First-principles data

Within r²SCAN+rVV10, orthorhombic NbO2I (space group #62) is found to have a theoretical band gap of 1.10 eV. Within r²SCAN with spin–orbit coupling, holes in Rb3Au7 (space group Cmmm) (remark: The undoped crystal's own electrons and holes change the coefficient by 10 μV/K or more up to 10²¹ per cm³ at 300 K, up to 10²¹ at 600 K and up to 10²¹ at 900 K, and the second set's often at heavier doping and lower temperature too. Those values, of which some even have their sign reversed, hang on the overlap, and on giving electrons and holes the same relaxation time. r2SCAN can close a real gap. HSE06 gives these bands no gap) is found to have a highest power factor over relaxation time (900 K) of 0.019 ×10¹⁰ W/(m K² s). Within r2SCAN meta-GGA, trigonal BaSrZnF6 (space group #163) is found to have a mean Bader charge (Ba) of 1.75 e, a mean Bader charge (Sr) of 1.71 e, a mean Bader charge (Zn) of 1.51 e and a mean Bader charge (F) of -0.83 e. Ba3Ni (space group Cmmm) was studied in r2SCAN meta-GGA, where its volume equals 49.3 Å³ per atom. Within r2SCAN meta-GGA, tetragonal Zn2GaPN4 (space group #82) is found to have a theoretical band gap of 2.87 eV. Within r²SCAN+rVV10, Ca4PI5 (space group C2/m) is found to have a formation energy of -1.78 eV per atom. A sheet of TaSe2H (space group R3m) (1 layer) was studied in HSE12s, where its surface electron affinity equals 3.49 eV. Within r2SCAN meta-GGA, cubic Ni (space group #213) is found to have a volume of 10.8 Å³ per atom. Experiment gives Ni (Fm-3m) a volume of 10.94 Å³/atom (diffraction). cubic Laves phase TbAl2 was studied in r2SCAN meta-GGA, where its interband ε2 (3 eV) equals 15 and its interband ε2 (5 eV) equals 6.2. Within r2SCAN meta-GGA, amorphous Ca70Ti20La10 (remark: a learned potential made the glass; the alloy has partly unmixed; some cells are partly ordered) is found to have a density of 2.27 g/cm³. Within r²SCAN+rVV10, monoclinic C7H4AgBrO3 (space group #14) is found to have an energy above hull of 262 meV/atom, a cohesive energy of 5.10 eV/atom and a density of 2.96 g/cm³. Within r²SCAN+rVV10 with HSE06 band edges, the Nb2CS2/1L phosphorene junction (remark: this method failed a lab check: a barrier's change between two contacts, against spectra) is found to have an electron barrier of 1.30 eV and a hole barrier of 0.214 eV.